Task: estimate the r2SCAN result for cubic perovskite SrCoO3 (space group Pm-3m).
Answer: energy above the convex hull 95 meV atom⁻¹, cohesive energy 4.95 eV per atom, DOS(EF) 0.52 per eV per atom, unrenormalised electronic heat capacity coefficient 6.10 mJ/(mol K²) and mass density 5.88 g/cc
In experiments on it, the Sommerfeld coefficient is 45.7 mJ/(mol K²) (from the heat capacity, on a polycrystal) and the density is 5.605 g/cm³ (perovskite, from unit-cell volume).

Task: estimate the r2SCAN result for rhodium zinc phosphide (Rh6Zn5P) (space group Immm).
Answer: energy above the convex hull 0.0 meV atom⁻¹, cohesive energy 4.17 eV per atom, DOS(EF) 0.29 per eV per atom, unrenormalised electronic heat capacity coefficient 8.2 mJ/(mol K²) and mass density 10.3 g/cc

Q: What does PBEsol+DMFT give for yttrium niobium germanide (YNb2Ge2) (space group Fmmm)?
A: The Sommerfeld constant is 3.960 mJ/(mol K²).

Q: What does r2SCAN give for Y3SiN (space group Cmcm)?
A: The energy above the convex hull is 81 meV atom⁻¹, the cohesive energy is 5.48 eV per atom, the DOS(EF) is 0.52 per eV per atom, the unrenormalised electronic heat capacity coefficient is 6.10 mJ/(mol K²) and the mass density is 4.91 g/cc.

Task: estimate the r2SCAN result for B1 InAs.
Answer: lattice vibrational entropy at 50 K 16.4 J/(mol K), lattice vibrational entropy at 100 K 40.6 J/(mol K), lattice vibrational entropy at 200 K 71.8 J/(mol K), lattice vibrational entropy at 298 K 91.0 J/(mol K), lattice vibrational entropy at 600 K 125.4 J/(mol K) and lattice vibrational entropy at 1000 K 150.8 J/(mol K)
Measurements on InAs (F-43m) find a standard entropy of 75.7 J/(mol K) (single crystal, 298 K).

Q: What does r2SCAN give for PtZnAl4 intermetallic (space group I41/amd)?
A: The energy above the convex hull is 0.0 meV atom⁻¹, the cohesive energy is 4.11 eV per atom, the DOS(EF) is 0.31 per eV per atom, the unrenormalised electronic heat capacity coefficient is 4.38 mJ/(mol K²), the mass density is 5.94 g/cc and the spin-orbit-corrected formation energy per atom is -0.519 eV per atom.

Q: What does r2SCAN give for Sr2Pd6GaSi (space group C2/m)?
A: The energy above the convex hull is 72 meV atom⁻¹, the cohesive energy is 4.25 eV per atom, the DOS(EF) is 0.31 per eV per atom, the unrenormalised electronic heat capacity coefficient is 7.3 mJ/(mol K²) and the mass density is 7.41 g/cc.

Q: What does r2SCAN give for barium magnesium rhodium antimonide (Ba2MgRh4Sb3) (space group P-4m2)?
A: The energy above the convex hull is 79 meV atom⁻¹, the cohesive energy is 4.25 eV per atom, the DOS(EF) is 0.70 per eV per atom, the unrenormalised electronic heat capacity coefficient is 16.6 mJ/(mol K²), the mass density is 7.85 g/cc and the spin-orbit-corrected formation energy per atom is -0.732 eV per atom.

Q: What does r2SCAN give for Ni4AuIn (space group F-43m)?
A: The energy above the convex hull is 112 meV atom⁻¹, the cohesive energy is 4.05 eV per atom, the DOS(EF) is 0.77 per eV per atom, the unrenormalised electronic heat capacity coefficient is 10.92 mJ/(mol K²), the mass density is 11.56 g/cc and the spin-orbit-corrected formation energy per atom is 0.013 eV per atom.

Q: What does r2SCAN+rVV10 give for barium yttrium telluride (Ba3YTe4) (space group P2/c)?
A: The energy above the convex hull is 47 meV atom⁻¹, the cohesive energy is 4.56 eV per atom, the DOS(EF) is 0.34 per eV per atom, the unrenormalised electronic heat capacity coefficient is 6.40 mJ/(mol K²), the mass density is 5.42 g/cc and the spin-orbit-corrected formation energy per atom is -1.926 eV per atom.

Task: estimate the r2SCAN result for Au12Zn3In intermetallic (space group P4/mmm).
Answer: energy above the convex hull 29 meV atom⁻¹, cohesive energy 3.11 eV per atom, DOS(EF) 0.29 per eV per atom, unrenormalised electronic heat capacity coefficient 10.9 mJ/(mol K²), mass density 16.23 g/cc and spin-orbit-corrected formation energy per atom -0.124 eV per atom

Q: What does r2SCAN give for PdCd2Ga (space group P63/mmc)?
A: The energy above the convex hull is 2 meV atom⁻¹, the cohesive energy is 2.60 eV per atom, the DOS(EF) is 0.23 per eV per atom, the unrenormalised electronic heat capacity coefficient is 2.12 mJ/(mol K²) and the mass density is 9.01 g/cc.